Q: What cell volume has been measured for C3H2O (P-1, 24 atoms per cell, diffraction)?
A: 235 Å³.

Q: What cell volume has been measured for MoAl12 (Im-3, 26 atoms per cell, powder diffraction)?
A: 434.3 Å³.

Task: give the experimental result for Lu2O3 (cubic bixbyite, Ia-3, 80 atoms per cell, 300 K, powder XRD).
Answer: cell volume 1118 Å³

Q: What cell volume has been measured for NdScO3 (orthorhombic perovskite, Pnma, Z = 4, Pnma setting, powder X-ray diffraction)?
A: 257.8 Å³.

Task: give the experimental result for Mo3B2 (tetragonal, P4/mbm, Z = 2).
Answer: cell volume 111.6 Å³

Q: What cell volume has been measured for Ag2H12PtC4N4O8 (P21/c, Z = 2, 120 K, diffraction)?
A: 644.4 Å³.

Q: What cell volume has been measured for Eu3Ba2Mn2Cu2O12 (n = 4 Ruddlesden-Popper-derived, I4/mmm, Z = 2, 298 K)?
A: 532.7 Å³.

Task: give the experimental result for Sc2MnS4 (Fd-3m, Z = 8, 1.6 K, neutron powder diffraction).
Answer: cell volume 1191 Å³

Q: What cell volume has been measured for H9C4N (Pbca, 112 atoms per cell, 165 K, diffraction)?
A: 924.1 Å³.

Task: give the experimental result for Ba2LiOsO6 (double perovskite, Fm-3m, 40 atoms per cell).
Answer: cell volume 532.3 Å³

Q: What cell volume has been measured for CsMnP3HO10 (C2, Z = 2, diffraction)?
A: 463.8 Å³.

Task: give the experimental result for SrAu2Ge2 (ThCr2Si2 type, I4/mmm, Z = 2, X-ray diffraction).
Answer: cell volume 210.5 Å³

Task: give the experimental result for LiHo3Ge2O8F2 (C2/c, Z = 4, diffraction).
Answer: cell volume 780 Å³

Task: give the experimental result for ZrSnS3 (Pnma, 20 atoms per cell, 295 K, diffraction).
Answer: cell volume 472.6 Å³

Task: give the experimental result for LiEu4(BN2)3 (Im-3m, Z = 2, X-ray diffraction).
Answer: cell volume 409.3 Å³

Task: give the experimental result for Ca3TaGa3Si2O14 (P321, Z = 1, single crystal, 100 K, single-crystal X-ray diffraction).
Answer: cell volume 282.7 Å³